First-principles data

Formula & Space group & System & Method & Remark & Result & expt. \\
\hline
Na2MoF5 & C2/c, No. 15 & - & r2SCAN+U & - & hull distance 11 meV atom⁻¹; density 3.44 g/cm^3 & - \\
SrMg (110)/Ta2C (01-11) interface & - & - & r2SCAN+rVV10 & - & work of separation 1.87 J/m^2; minimum distance across the interface d_min 2.26 angstrom; CPD -1.62 eV & - \\
InGa2N3 & Cmc21 & V on Ga's site, in equilibrium with the phases into which the crystal would decompose & r2SCAN with HSE06 band edges & further charges may be stable & E_f(q = +2, EF = E_VBM) -2.24 eV; E_f(q = +1, EF = E_VBM) -0.80 eV; E_f(q = 0, EF = E_VBM) 1.33 eV & - \\
FePt6Ag & P4/mmm, No. 123 & - & SevenNet-l3i5 (machine-learned potential) & - & shear modulus (VRH average) 62.21 GPa; Hill-averaged Young's modulus 170.2 GPa; elastic constant C11 266.0 GPa; elastic constant C12 207.8 GPa; elastic constant C13 180.0 GPa; elastic constant C33 264.6 GPa & - \\
CrIrPt2 & P4mm, No. 99 & - & r2SCAN & - & electric field gradient Vzz at Cr -1.40 ×10²¹ V/m²; EFG asymmetry parameter η at the Cr site 0.00; magnitude of CQ(Cr) 5.08 MHz; highest NQR transition frequency for Cr 2.54 MHz & - \\
HfVTe4 & P-3m1, No. 164 & 1/1 superlattice & rVV10 & - & volume per atom 28.8 Å^3/atom & - \\
ordered Mg0.4Cd0.6Se & I-4m2, No. 119 & n-type carriers & r2SCAN+SOC & - & thermopower at 900 K for a doping level of 1e+18 cm⁻³ -406 μV K⁻¹; thermopower at 900 K for a doping level of 1e+19 cm⁻³ -217 μV K⁻¹; thermopower at 900 K for a doping level of 1e+20 cm⁻³ -73 μV K⁻¹ & - \\
Zr4FeNiAs2 & Pm, No. 6 & - & r2SCAN & - & calculated VBM–CBM gap 0.00 eV & - \\
tetragonal MoO2 (100)/Sr2Ta2O7 (010) interface & - & - & r2SCAN+rVV10 & this method failed a lab check: work of separation & work of separation 0.30 J/m^2 & - \\
hambergite (Be2(BO3)(OH)) & - & n-type carriers & HSE06+SOC & - & thermopower at 600 K for a doping level of 1e+18 cm⁻³ -504 μV K⁻¹; thermopower at 600 K for a doping level of 1e+19 cm⁻³ -308 μV K⁻¹; thermopower at 600 K for a doping level of 1e+20 cm⁻³ -134 μV K⁻¹ & - \\
La2Ag3Zn4Al & P-4m2 & - & r2SCAN & - & hyperbolic bandwidth 0.00 eV; mean ε2 over 800–2500 nm (interband only, no Drude term) 42 & - \\
La3CuO6 & P2/m, No. 10 & - & AMSET without the carriers' screening of phonons (r2SCAN's bands fitted to HSE06's, with spin-orbit coupling) & - & Fröhlich scattering fraction for electrons in the impurity-free crystal at 300 K 97 %; n-type power factor anisotropy at 300 K (AMSET, best-axis peak over worst-axis value at the same doping) 126.6; (S²σ)_max along the best-performing axis (n-type, T = 300 K, AMSET) 5.7 μW/(cm K²); σ (AMSET, ne = 10¹⁹ cm⁻³, T = 300 K) 11 S/cm; electron mobility at n = 10¹⁹ cm⁻³ and 300 K (AMSET) 7 cm² V⁻¹ s⁻¹ & - \\
C18H10F2N2O4 & P-1, No. 2 & - & r2SCAN+rVV10 shifted to the HSE06 gap & - & refractive index n at 39° from [100] (λ = 589 nm) 1.67; 589 nm refractive index for polarization 35° off the c-axis 2.35; 589 nm refractive index for polarization 55° off the c-axis 2.44 & - \\
Mg3BiN & Pm-3m, No. 221 & - & r2SCAN & - & heat of formation -0.64 eV per atom & - \\
monoclinic indium germanate & - & - & HSEsol & - & volume per atom 12.7 Å^3/atom & volume = 12.73 Å³/atom (300 K, diffraction) \\
SrMn(AsO4)2 & C2/m, No. 12 & - & r2SCAN+U & - & b-axis hole effective mass 2.6 mₑ; m*h (17° off [10−1]) 6.3 mₑ; m*h (21° off [101]) 17 mₑ & - \\
MnCr2O8 & P-3 & - & r2SCAN+U+rVV10 & - & net magnetic moment of the monolayer 3 μB per formula unit; monolayer thickness excluding van der Waals radii 6.39 angstrom; monolayer strain on release from the crystal -0.7 %; interlayer distance in the bulk crystal 6.62 angstrom; nearest atom-pair distance across the interlayer gap 2.88 angstrom & - \\
LaMg3As3 & P63/mmc, No. 194 & - & r2SCAN+SOC & The undoped crystal's own electrons and holes change the coefficient by 10 μV/K or more up to 10¹⁸ per cm³ at 900 K, and the second set's often at heavier doping and lower temperature too. Those values hang on the gap, and on giving electrons and holes the same relaxation time. r2SCAN usually makes a gap too narrow. HSE06 gives these bands a gap of 1.20 eV & S (undoped, 600 K) -526 μV K⁻¹; S (undoped, 900 K) -396 μV K⁻¹ & - \\
wurtzite cadmium sulfide & - & (11-20) biaxial strain, ε = +0.5% & r2SCAN & - & energy relative to the unstrained structure 0.204 meV atom⁻¹; ⟨σ∥⟩ (tension positive) 0.400 GPa & - \\
Fm-3m DyH2(111) on P63/mmc MoTe2(0001) & - & - & r2SCAN+rVV10 & this method failed a lab check: work of separation & work of separation 0.72 J/m^2 & - \\
Rb2TlLaBr6 & P21/c, No. 14 & - & r2SCAN+rVV10 & - & electric field gradient Vzz at La -1.50 ×10²¹ V/m²; EFG asymmetry parameter η at the La site 0.83; magnitude of CQ(La) 7.46 MHz; highest NQR transition frequency for La 1.48 MHz & - \\
BeO & P42/mnm & holes & PBEsol on HSE06 bands+SOC & The power factor isn't converged with the carriers' mesh of wavevectors & drift mobility μa along a at T = 300 K 110 cm² V⁻¹ s⁻¹; μ_drift (∥ c, 300 K) 52 cm² V⁻¹ s⁻¹ & - \\
Ba3Bi2O & Cmcm, No. 63 & - & r2SCAN+rVV10 & - & difference in %R between polarizations (λ = 633 nm) 29 points; average interband ε2 from 800 to 2500 nm 3.7; average C_abs/V of a small sphere in water (λ = 700–1350 nm) 14.7 μm² per μm³; average C_abs/V of a small sphere in water (λ = 400–700 nm) 18.0 μm² per μm³ & - \\
ordered CdTe0.5Se0.5 & P-4m2, No. 115 & point defect V_Cd, optimal growth conditions for forming the defect & r2SCAN+rVV10 with HSE06 band edges & further charges may be stable & E_f(q = -2, EF = E_VBM) 3.05 eV & - \\
alpha-silver antimony sulfide & C2/c, No. 15 & - & r2SCAN & - & average vibrational frequency of the silver atoms 71 1/cm; average vibrational frequency of the antimony atoms 112 1/cm; average vibrational frequency of the sulfur atoms 226 1/cm & - \\
L10 TiIr & - & ε_[001] = -2.4%, uniaxial & PBEsol & - & volume per atom 14.5 Å^3/atom & unstrained TiIr (P4/mmm): volume = 14.74 Å³/atom (diffraction) \\
Ir2Cu2Ni & C2/m & - & PBEsol & doubtful: it relaxed to a cell whose proportions differ from the given one's by over 8% & softest optical mode frequency at q = 0 (negative if unstable) 70.51 1/cm & - \\
CsK2Ga9 & I-4m2, No. 119 & - & r2SCAN & - & effective mass of conduction electrons within the a–b plane 0.51 mₑ; electron effective mass along the c axis 0.44 mₑ & - \\
Ca2ZnSn & Amm2, No. 38 & - & r2SCAN & - & reflectance at 450 nm 41 %; reflectance at 550 nm 38 %; reflectance at 633 nm 48 %; reflectance at 650 nm 51 % & - \\
KrF2 (101) with a hexagonal ZnS (10-10) [4H polytype] overlayer & - & - & r2SCAN+rVV10 with HSE06 band edges & - & valence band offset of the film with respect to the substrate 2.54 eV; conduction band offset of the film with respect to the substrate 1.33 eV & - \\
BaPd3Ga2 & P6/mmm & - & r2SCAN & - & electric field gradient Vzz at Ba 12.0 ×10²¹ V/m²; EFG asymmetry parameter η at the Ba site 0.00; magnitude of CQ(Ba) 68.6 MHz; highest NQR transition frequency for Ba 34.3 MHz; electric field gradient Vzz at Pd 6.51 ×10²¹ V/m²; EFG asymmetry parameter η at the Pd site 0.54 & - \\
Pd2GeO6 & C2/m & - & LDA+U & - & average electron effective mass 0.90 mₑ & - \\